DFT (r2SCAN) gives Sr2MgF6 (P2_1/c) a shear elastic modulus of 24.4 GPa, a Young's modulus E of 61.7 GPa, a negative ratio of transverse to axial strain of 0.27, a crystallographic density Dx of 3.92 g cm⁻³, a hydrostatic bulk modulus of 40.2 GPa and a Ranganathan–Ostoja-Starzewski anisotropy index of 0.94.
DFT (r2SCAN) gives Nb3V2Mn7 (R3m) a shear elastic modulus of 92 GPa and a Young's modulus E of 219 GPa.
When Ir (Fm-3m) is measured, the Young's modulus is 517 GPa, the density is 22.4 g/cm³ (from specific gravity) and the bulk modulus is 355 GPa. When Ir (fcc, Fm-3m) is measured, the shear modulus is 210 GPa (298 K, annealed) and the Poisson's ratio is 0.26 (298 K, annealed). DFT (r2SCAN) predicts that Ir (R-3m) has a shear elastic modulus of 188 GPa, a Young's modulus E of 484 GPa, a negative ratio of transverse to axial strain of 0.29, a crystallographic density Dx of 22.4 g cm⁻³, a hydrostatic bulk modulus of 377 GPa and a Ranganathan–Ostoja-Starzewski anisotropy index of 0.31.
DFT (r2SCAN) predicts that AgCu2F6 (C2/m) has a shear elastic modulus of 18.1 GPa, a Young's modulus E of 49.9 GPa, a negative ratio of transverse to axial strain of 0.38, a crystallographic density Dx of 5.05 g cm⁻³, a hydrostatic bulk modulus of 61.4 GPa and a Ranganathan–Ostoja-Starzewski anisotropy index of 1.1.
DFT (r2SCAN) predicts that Ba3Ag4In4 (Immm) has a shear elastic modulus of 12.6 GPa, a Young's modulus E of 34.2 GPa, a negative ratio of transverse to axial strain of 0.36, a crystallographic density Dx of 6.56 g cm⁻³, a hydrostatic bulk modulus of 38.2 GPa and a Ranganathan–Ostoja-Starzewski anisotropy index of 0.57.
DFT (r2SCAN) predicts that BiMg2IrO8 (Cmmm) has a shear elastic modulus of 69.6 GPa, a Young's modulus E of 179 GPa, a negative ratio of transverse to axial strain of 0.29, a crystallographic density Dx of 6.91 g cm⁻³, a hydrostatic bulk modulus of 137 GPa and a Ranganathan–Ostoja-Starzewski anisotropy index of 1.7.
DFT (r2SCAN) gives Hf2CuZn16 (R3m) a shear elastic modulus of 67.8 GPa, a Young's modulus E of 170 GPa, a negative ratio of transverse to axial strain of 0.25, a crystallographic density Dx of 8.89 g cm⁻³, a hydrostatic bulk modulus of 115 GPa and a Ranganathan–Ostoja-Starzewski anisotropy index of 0.02.
DFT (r2SCAN) gives Ca2AgScSe4 (P2/m) a shear elastic modulus of 30.6 GPa, a Young's modulus E of 78.7 GPa, a negative ratio of transverse to axial strain of 0.28, a crystallographic density Dx of 4.77 g cm⁻³, a hydrostatic bulk modulus of 60.9 GPa and a Ranganathan–Ostoja-Starzewski anisotropy index of 0.23.
r2SCAN+rVV10 predicts that Th2OsSi2 (C2/m) has a shear elastic modulus of 54 GPa and a Young's modulus E of 139 GPa.
r2SCAN+rVV10 predicts that Sc3BO6 (Cmc21) has a shear elastic modulus of 89 GPa and a Young's modulus E of 229 GPa.
r2SCAN+U gives Ag3Ni2F7 (I4/mmm) a shear elastic modulus of 19.1 GPa, a Young's modulus E of 53.5 GPa, a negative ratio of transverse to axial strain of 0.40, a crystallographic density Dx of 6.14 g cm⁻³, a hydrostatic bulk modulus of 90.4 GPa and a Ranganathan–Ostoja-Starzewski anisotropy index of 5.2.
DFT (r2SCAN) predicts that TaFeRuZn (F-43m) has a shear elastic modulus of 80.3 GPa, a Young's modulus E of 212 GPa, a negative ratio of transverse to axial strain of 0.32, a crystallographic density Dx of 11.9 g cm⁻³, a hydrostatic bulk modulus of 193 GPa and a Ranganathan–Ostoja-Starzewski anisotropy index of 0.67.
DFT (r2SCAN) predicts that Ca4Au3Sn (R-3m) has a shear elastic modulus of 25.8 GPa, a Young's modulus E of 66.0 GPa, a negative ratio of transverse to axial strain of 0.28, a crystallographic density Dx of 7.33 g cm⁻³, a hydrostatic bulk modulus of 50.4 GPa and a Ranganathan–Ostoja-Starzewski anisotropy index of 0.18.
r2SCAN+rVV10 gives CsLaTe2 (R-3m) a shear elastic modulus of 15 GPa and a Young's modulus E of 39 GPa.
DFT (r2SCAN) gives SrTiF6 (R-3m) a shear elastic modulus of 23.8 GPa, a Young's modulus E of 63.9 GPa, a negative ratio of transverse to axial strain of 0.34, a crystallographic density Dx of 4.01 g cm⁻³, a hydrostatic bulk modulus of 67.6 GPa and a Ranganathan–Ostoja-Starzewski anisotropy index of 0.89.
DFT (r2SCAN) gives YMg4Rh5 (P4/mmm) a shear elastic modulus of 58.8 GPa, a Young's modulus E of 152 GPa, a negative ratio of transverse to axial strain of 0.29, a crystallographic density Dx of 7.37 g cm⁻³, a hydrostatic bulk modulus of 123 GPa and a Ranganathan–Ostoja-Starzewski anisotropy index of 0.09.